Computed values

When BaIrGe2Sb (space group I4mm) is calculated with r2SCAN meta-GGA, the mass density is 8.56 g/cm3, the energy relative to competing phases is 44 meV/atom, the cohesion energy is 4.50 eV/atom and the density of states at the Fermi level is 0.30 per eV per atom.
When WMoSi2C4 (space group P3m1) is calculated with DFT (PBEsol), the average DOS within approximately ±0.4 eV of the Fermi level is 0.413 states/eV per atom.
We ran a learned potential, at 300 K with vibrations, on a structure that the potential relaxed and DFT didn't on Sr2MgNi3N3 (space group Amm2) and found that its MLIP atomic volume at 300 K with phonon contributions is 16.18 Å³/atom.
When C15 ZrMo2 (space group Fd-3m) (-2.4% biaxial strain in the (001) plane) is calculated with EAM (force field), the volume per atom is 18 Å³/atom. Measurements on unstrained ZrMo2 (Fd-3m) find a volume of 18.36 Å³/atom (diffraction).
When Ti2Cd (space group I4/mmm) (+1.6% biaxial strain in the (001) plane) is calculated with MACE-MPA-0 (machine-learned potential), the strain energy is 3.428 meV/atom and the mean in-plane stress (negative in compression) is 1.782 GPa.
We ran r2SCAN+U on Li3Ni5O10 (space group C2/m) (remark: the magnetic order is undecided) and found that its maximum magnetic moment on an individual atom is 0.97 μB, its J_s is 0.07 T and its energy of the lowest non-ferromagnetic order relative to the ferromagnetic state is -5 meV per magnetic atom.
We ran r2SCAN meta-GGA on TlRu(PO4)2 (space group R-3) and found that its calculated direct band gap is 0.80 eV.
We ran DFT (PBEsol) on InAlO3 (space group R3m) (-0.5% biaxial strain in the (0001) plane) and found that its wavenumber of the lowest-lying optical phonon at the Brillouin zone centre (negative if imaginary) is 179.6 cm-1, its average lattice thermal conductivity at 300 K is 28.06 W m-1 K-1, its lattice contribution to the thermal conductivity normal to the c axis at 300 K is 30.50 W m-1 K-1, its κ_L along the c axis at 300 K is 23.17 W m-1 K-1 and its isotropic average of the lattice thermal conductivity tensor at 300 K in the absence of isotopic disorder is 28.11 W m-1 K-1.
When a sheet of WS3 (space group P4/ncc) (2 layers) is calculated with rev-vdW-DF2, the cleavage energy is 0.3 J/m².
When Y2AlBN4 (space group Cm) is calculated with GLLB-SC, the m_h* (harmonic average over directions) is 1.873 mₑ.
When Li6BeO4 (space group P6_3mc) (temperature: 300, bands: hse06, carriers: holes, doping: 19) is calculated with r2SCAN's bands fitted to HSE06's (with spin-orbit coupling), the HSE06+SOC band gap of the bands used is 6.79 eV.
We ran r2SCAN meta-GGA on Mg2NiCo2Se5 (space group I-4m2) (remark: the magnetic order is undecided) and found that its magnetic moment is 0.4 μB per atom.